Sc₄InTe₆ in No. 63; r2SCAN+rVV10; volume 28.4 Å³/atom
BaNiO₃ (barium nickel trioxide) in No. 186, +3% uniaxial strain along [11-20]; DFT (PBEsol); volume 13.2 Å³/atom; vs lab value: unstrained BaNiO3 (P63mc): volume = 13.20 Å³/atom (diffraction)
AgIn₁₂Bi₆ in No. 148; DFT (PBEsol); volume 27.9 Å³/atom
Al₂BP₃ in No. 156; DFT (r2SCAN); volume 17.6 Å³/atom
ordered WTe₀.₇₅Se₂.₂₅ in No. 1; r2SCAN+rVV10; volume 21.9 Å³/atom
Zn2Ge2Sb3As in C2; hybrid DFT (HSE06); volume 27.0 Å³/atom
Zr₅VSb₂ in No. 140; DFT (r2SCAN); volume 21.8 Å³/atom
ThSe3 in P21/m; r2SCAN+rVV10; volume 29.1 Å³/atom
CsNpO₄ in No. 57; DFT (r2SCAN); volume 18.4 Å³/atom
CaLa₂Ni₃Pt₆ in No. 166; DFT (r2SCAN); volume 17.8 Å³/atom
V5Te4 in C2/m; DFT (r2SCAN); volume 22.4 Å³/atom
Sc₅Rh₆In in No. 65; DFT (r2SCAN); volume 16.4 Å³/atom